First-principles data

Crystal & Symmetry & System & Functional & Share of the lattice thermal conductivity that is tunnelling between modes at 300 K by the Boltzmann equation in a learned potential [%] & Share of the heat-carrying phonons' scattering that is by four-phonon collisions at 300 K by the Boltzmann equation in a learned potential [%] & Free path beyond which half of the heat is carried at 300 K by the Boltzmann equation in a learned potential [nm] & Lattice thermal conductivity along a at 300 K by the Boltzmann equation in a learned potential [W/(m K)] & Lattice thermal conductivity along b at 300 K by the Boltzmann equation in a learned potential [W/(m K)] & Lattice thermal conductivity along c at 300 K by the Boltzmann equation in a learned potential [W/(m K)] & measured \\
\hline
Ga2SiTe & I-42d & temperature: 300 & Boltzmann equation in PET-MAD, on a structure that the potential relaxed and DFT didn't & 0.73 & 9.0 & 203.9 & 14.02 & 14.02 & 12.64 & - \\
SnSe2 & I-42d & temperature: 300 & Boltzmann equation in PET-MAD, on a structure that the potential relaxed and DFT didn't & 3.00 & 16.0 & 18.8 & 1.38 & 1.38 & 2.35 & SnSe2 (P-3m1): thermal conductivity 6.9 W/(m K) (single crystal, in the basal plane, 300 K, laser flash), thermal conductivity 0.9 W/(m K) (single crystal, along c, 300 K, laser flash) \\
Sc2AgNa2RbTe5 & Cmcm & temperature: 300 & Boltzmann equation in PET-MAD, on a structure that the potential relaxed and DFT didn't & 19.46 & 13.0 & 10.6 & 1.07 & 0.53 & 0.75 & - \\
LaVO4 & P21/c & temperature: 300 & Boltzmann equation in PET-MAD, on a structure that the potential relaxed and DFT didn't & 21.82 & 6.8 & 7.2 & 1.98 & 1.83 & 2.25 & - \\
In3K3Ge12Si8 & Pm-3n & temperature: 300 & Boltzmann equation in PET-MAD, on a structure that the potential relaxed and DFT didn't & 6.63 & 16.0 & 55.5 & 2.90 & 2.90 & 2.90 & - \\
RuGaAl & I4mm & temperature: 300 & Boltzmann equation in PET-MAD, on a structure that the potential relaxed and DFT didn't & 0.64 & 7.2 & 25.8 & 12.31 & 12.31 & 10.36 & - \\
two-layer pseudowollastonite (CaSiO3) & - & temperature: 300 & Boltzmann equation in PET-MAD, on a structure that the potential relaxed and DFT didn't & 46.67 & 13.7 & 6.1 & 1.55 & 1.39 & 1.60 & CaSiO3 (wollastonite, P-1): thermal conductivity 4.03 W/(m K) (polycrystal, 298 K), thermal conductivity 4.03 W/(m K) (polycrystal, 298 K, mineral aggregate, average over orientations) \\
GaGeP & P3m1 & temperature: 300 & Boltzmann equation in PET-MAD, on a structure that the potential relaxed and DFT didn't & 0.00 & 9.0 & 292.5 & 42.37 & 42.37 & 35.97 & - \\
Al2MgTe4 & I-4 & temperature: 300 & Boltzmann equation in PET-MAD, on a structure that the potential relaxed and DFT didn't & 1.00 & 9.0 & 85.0 & 4.96 & 4.96 & 6.59 & - \\
HfKCsO3 & Pnma & temperature: 300 & Boltzmann equation in PET-MAD, on a structure that the potential relaxed and DFT didn't & 12.00 & 12.0 & 7.7 & 1.04 & 1.14 & 2.87 & - \\
HgGeN2 & Pna21 & temperature: 300 & Boltzmann equation in PET-MAD, on a structure that the potential relaxed and DFT didn't & 1.76 & 12.5 & 86.3 & 6.50 & 7.08 & 5.33 & - \\
NaLiAg6Ni2Pd2O12 & R3 & temperature: 300 & Boltzmann equation in PET-MAD, on a structure that the potential relaxed and DFT didn't & 4.31 & 17.0 & 31.5 & 7.86 & 7.86 & 9.86 & - \\